Calculated properties

compound, space group, experimental value, method, calculated E_gap [eV]
Pt6ZnSn, Fm-3m, -, DFT (PBEsol), 0.00
monoclinic BaCsAs2P5, "P21/m, #11", -, r2SCAN+rVV10, 1.42
LuCl3, Cmcm, -, HSE06 hybrid DFT, 5.00
graphite (C), P63/mmc, "band gap = 0.0 eV (graphite, 0 K)", optB88-vdW, 0.00
ZnSe, -, band gap = 2.7 eV (bulk), GW (G0W0@PBE), 2.39
monoclinic AcBO3, "P21/m, #11", -, HSE06 hybrid DFT, 6.10
chalcopyrite MgGeP2, -, "MgGeP2 (sphalerite, F-43m): band gap = 2.0 eV", HSE06 hybrid DFT, 2.07
Ba2ThSnO6, R-3, -, r2SCAN meta-GGA, 4.86
cubic perovskite BaLiF3, -, band gap = 9.8 eV, HSE06 hybrid DFT, 8.75
orthorhombic InZnPS, "Pmn21, #31", -, DD-r2SCANH with spin-orbit coupling, 1.83
trigonal Li2TeCl6, "P-31m, #162", -, HSE06 hybrid DFT, 3.32
monoclinic Ga2S3, "Cc, #9", "band gap = 3.05 eV (monoclinic, single crystal, 300 K, thermoreflectance)", DFT (PBE), 1.68
orthorhombic AuAgCs3I5, "Pnma, #62", -, HSE06 hybrid DFT, 3.58
rock-salt PbTe, -, band gap = 0.29 eV (bulk), GW (G0W0@PBE), 1.07
tetragonal Cu2RbF6, "I41/amd, #141", -, r2SCAN meta-GGA, 0.00
In2Se3, C2, In2Se3 (phase not stated): band gap = 1.3 eV, HSE06+D3, 1.11
orthorhombic BeLiCsCl4, "Ama2, #40", -, DFT (PBE), 5.59
orthorhombic GaLi2NaP2, "Pmc21, #26", -, DD-r2SCANH with spin-orbit coupling, 1.68
tetragonal ZnBa2N2, "I4/mmm, #139", -, HSE06 hybrid DFT, 1.24
tetragonal PbCsClF2, "I4mm, #107", -, HSE06 hybrid DFT, 4.87
InSb, -, "band gap = 0.17 eV (zincblende, 300 K)", r2SCAN+rVV10, 0.11
monoclinic NbSeBr3, "P2/c, #13", -, HSE06 hybrid DFT, 1.69
hexagonal ordered K0.5Li0.5OsO3, "P63/mmc, #194", -, r2SCAN meta-GGA, 0.88
tetragonal FeNaO2, "I-42d, #122", -, r2SCAN+U, 3.52
RbAg4Cl5, I-4, -, HSE06 hybrid DFT, 3.17
β-Ga2Se3, -, "band gap = 1.96 eV (β, 300 K, indirect, electroabsorption)", r2SCAN meta-GGA, 1.62
perovskite FeSrO3, -, "FeSrO3 (Pm-3m): band gap = 0.0 eV (film, ellipsometry)", HSE06 hybrid DFT, 0.00
tetragonal MgTl2F4, "I4/mmm, #139", -, G0W0 with spin-orbit coupling, 5.91
orthorhombic BaSbO2I, "Cmcm, #63", -, DD-r2SCANH with spin-orbit coupling, 4.39
rhombohedral ZnBr2, "R-3m, #166", -, PBE+D3(BJ), 3.10
orthorhombic UNa2O4, "Cmmm, #65", -, HSE06 hybrid DFT, 4.01
Na3Ga3S4, C2/m, -, DD-RSH-CAM with spin-orbit coupling, 2.46